According to r²SCAN+rVV10, SbSeS5 (P1) has a calculated minimum direct band gap of 1.82 eV.
At the HSE level, monoclinic MoBiO₄Cl (No. 12) shows a calculated minimum direct band gap of 4.36 eV, a bandgap calculated with spin–orbit coupling (SOC) of 3.82 eV and a calculated SOC-corrected minimum direct gap of 3.86 eV.
According to r²SCAN, KLiSe (P4/nmm) has a calculated minimum direct band gap of 3.24 eV.
According to HSE, cubic PuPbBa₂O₆ (No. 225) has a calculated minimum direct band gap of 2.82 eV.
According to HSE, BiAsO4 (P21/c) has a calculated minimum direct band gap of 4.97 eV, a bandgap calculated with spin–orbit coupling (SOC) of 4.31 eV, a ρ_calc of 7.04 g cm⁻³ and an energy above the lowest-energy combination of other phases of 10 meV atom⁻¹. In experiments on it, the density is 7.14 g/cm³ (monoclinic, 298 K).
At the HSE level, monoclinic GaInO₃ shows a calculated minimum direct band gap of 3.49 eV and a bandgap calculated with spin–orbit coupling (SOC) of 3.44 eV. Experiment gives it a band gap of 3.3 eV (β-Ga2O3 type, approximate).
According to HSE, C22H36F8I2N2O2 (P-1) has a calculated minimum direct band gap of 3.08 eV and a bandgap calculated with spin–orbit coupling (SOC) of 3.05 eV.
At the HSE level, monoclinic CuSeO₃ (No. 12) shows a calculated minimum direct band gap of 3.14 eV.
According to HSE, ZnBeSe2 (I-42d) has a calculated minimum direct band gap of 3.61 eV, a bandgap calculated with spin–orbit coupling (SOC) of 3.46 eV and a calculated SOC-corrected minimum direct gap of 3.46 eV.
According to r²SCAN+U, ErFeO3 (Pnma) (remark: 4f levels left out) has a calculated minimum direct band gap of 2.70 eV. Experiment gives ErFeO3 (Pnma) a band gap of 2.1 eV (nanostructure).
According to HSE, orthorhombic NbLiRb₂S₄ (No. 70) has a calculated minimum direct band gap of 3.28 eV.
According to r²SCAN, monoclinic AlLaO₃ (No. 15) has a calculated minimum direct band gap of 5.28 eV. When AlLaO3 (R-3c) is measured, the band gap is 5.6 eV (single crystal, optical measurement).
According to HSE, 15R-SiC has a calculated minimum direct band gap of 4.27 eV and a bandgap calculated with spin–orbit coupling (SOC) of 2.85 eV. As measured, it has a band gap of 3.0 eV (15R, indirect). As measured, SiC (3C, F-43m) has a smallest direct gap of 6.0 eV (298 K).
At the HSE level, hexagonal ULa₃O₆Cl₃ (No. 176) shows a calculated minimum direct band gap of 3.15 eV, a bandgap calculated with spin–orbit coupling (SOC) of 3.01 eV and a calculated SOC-corrected minimum direct gap of 3.01 eV.
According to HSE, cubic PuCaCs₂Br₆ (No. 225) has a calculated minimum direct band gap of 1.46 eV.
At the HSE level, trigonal Ra₂NH (No. 164) shows a calculated minimum direct band gap of 2.37 eV, a bandgap calculated with spin–orbit coupling (SOC) of 1.72 eV and a calculated SOC-corrected minimum direct gap of 2.25 eV.
At the r²SCAN+U level, TlCeNiF6 (P-31c) shows a calculated minimum direct band gap of 2.28 eV and a bandgap calculated with spin–orbit coupling (SOC) of 2.19 eV.
At the r²SCAN level, K2PbUO6 (Fm-3m) shows a calculated minimum direct band gap of 2.23 eV and a bandgap calculated with spin–orbit coupling (SOC) of 1.84 eV.
According to HSE, monoclinic UCu₂Cs₂S₄ (No. 12) has a calculated minimum direct band gap of 1.97 eV.
At the HSE level, trigonal Cs₂Ge₄O₇ (No. 164) shows a calculated minimum direct band gap of 4.61 eV and a bandgap calculated with spin–orbit coupling (SOC) of 4.46 eV.
At the HSE level, tetragonal Zn₃GeP₂Se₂ (No. 115) shows a calculated minimum direct band gap of 1.36 eV and a bandgap calculated with spin–orbit coupling (SOC) of 1.28 eV.
According to HSE, rhombohedral SnNiLa₂O₆ (No. 148) has a calculated minimum direct band gap of 4.75 eV and a bandgap calculated with spin–orbit coupling (SOC) of 4.75 eV.
According to HSE, trigonal Ni₂RaF₆ (No. 162) has a calculated minimum direct band gap of 6.39 eV and a bandgap calculated with spin–orbit coupling (SOC) of 6.20 eV.
According to HSE, Ba2Ir3O8 (C2/m) has a calculated minimum direct band gap of 1.39 eV.